formula & space group & system & method & remark & result & observed \\
\hline
rock-salt AgBr & Fm-3m & - & PBE+D3(BJ) & - & calculated smallest direct gap 2.838 eV & AgBr (phase not stated): smallest direct gap 4.44 eV (4.2 K, exciton peak plus binding energy, optical absorption) \\
GeC & R$\bar{3}$m, #166 & uniaxial strain ∥ [1$\bar{1}$00]: +2% & DFT (PBEsol) & without LO-TO splitting & highest-frequency Γ mode without LO–TO splitting 952 cm^-1 & - \\
intermetallic CuMgPdSn & F$\bar{4}$3m, #216 & - & PET-OMAD-S (machine-learned potential) & - & Hill shear modulus 27.04 GPa; Young's modulus (Voigt–Reuss–Hill average) 74.72 GPa; single-crystal elastic constant C11 114.6 GPa; single-crystal elastic constant C12 100.6 GPa; single-crystal elastic constant C44 60.75 GPa; ν$_{H}$ 0.382 & - \\
Al$_{2}$NP & R3m, #160 & - & DFT-LDA & - & frequency of the lowest Γ-point optical mode (negative values denote imaginary frequencies) 150.0 cm^-1 & - \\
Pt & Fm$\bar{3}$m, #225 & uniaxial strain ∥ [110]: -1.6% & DFT (PBEsol) & - & electrical resistivity at 300 K 8 μΩ-cm & unstrained Pt (Fm-3m): resistivity 10.7 μΩ cm (bulk value) \\
ordered Ge$_{0.75}$Si$_{0.25}$ & P3m1, #156 & - & DFT (PBE) & doubtful: the gap is so narrow that the bands may be crossed or inverted & calculated electronic band gap 0.1 eV & - \\
intermetallic LiSr$_{2}$Pt$_{2}$ & Immm, #71 & - & DFT (PBEsol) & - & e-ph-limited resistivity at 300 K, minimised over current direction 6.91 μΩ-cm; maximum-to-minimum directional resistivity ratio 2.50; ρ$_{ph}$(77 K) from Ziman's resistivity formula 2.32 μΩ-cm; phonon-limited TCR at 300 K 0.35 % per K; Drude relaxation time at 300 K 22.9 fs; plasma frequency (PBEsol) 4.34 eV & - \\
CuAl$_{2}$Ge$_{2}$As$_{5}$ & Imm2, #44 & - & r2SCAN meta-GGA & - & magnetic moment per atom 0.0 Bohr magnetons per atom & - \\
Ga₄InAlAs₆ & C222 & - & rSCAN & doubtful: it includes the strain energy of another functional's geometry & formation enthalpy -0.5 eV/atom & - \\
alpha-Mg$_{2}$C$_{3}$ & - & - & HSE06 hybrid DFT & - & calculated electronic band gap 2.4 eV & - \\
Tl3PO4 & P63 & - & r2SCAN meta-GGA & - & high-frequency dielectric constant ε$_{∞}$ 4.27; min ω$_{opt}$(Γ) 33 cm^-1; highest Γ-point phonon frequency including LO–TO splitting 1026 cm^-1; average frequency of the IR-active modes 62 cm^-1 & - \\
ordered LiMg$_{0.5}$Zn$_{0.5}$Sb & Pmc2$_{1}$, #26 & - & a calculation of effective masses (r2SCAN on HSE06's structure, without spin-orbit coupling) & - & mean hole effective mass m$_{h}$* 0.25 m_0; electron density-of-states effective mass 0.49 m_0; minimum directional electron effective mass 0.22 m_0; largest principal value of the conduction-band effective mass tensor 0.34 m_0; energy of the next band above the CBM at the same k-point, relative to the CBM 0.31 eV; DOS effective mass m$_{d}$* for holes 0.58 m_0 & - \\
strontium mercury oxide (SrHgO$_{2}$) & R$\bar{3}$m, #166 & +0.75% equibiaxial strain in (0001) & DFT (PBEsol) & - & Hill shear modulus 15.67 GPa; Young's modulus (Voigt–Reuss–Hill average) 43.24 GPa; single-crystal elastic constant C11 75.89 GPa; single-crystal elastic constant C12 31.67 GPa; single-crystal elastic constant C13 48.29 GPa & - \\
chalcopyrite ZnGeP$_{2}$ & - & - & DD-RSH-CAM with spin-orbit coupling & - & calculated electronic band gap 1.9 eV & band gap 2.1 eV (chalcopyrite) \\
potassium palladium bromide (K$_{2}$PdBr$_{4}$) & P4/mmm, #123 & - & HSEsol & - & calculated minimum direct energy gap 2.64 eV; density 3.58 g/cm³; decomposition energy (negative if stable) -40 meV atom⁻¹ & optical gap 1.82 eV (single crystal, 8 K, optical absorption), density 3.559 g/cm³ \\
NaRhGeO$_{4}$ & P$\bar{6}$, #174 & - & r2SCAN meta-GGA & - & density 6.16 g/cm³; decomposition energy (negative if stable) 27 meV atom⁻¹; cohesive energy (E$_{coh}$) 4.66 eV/atom & - \\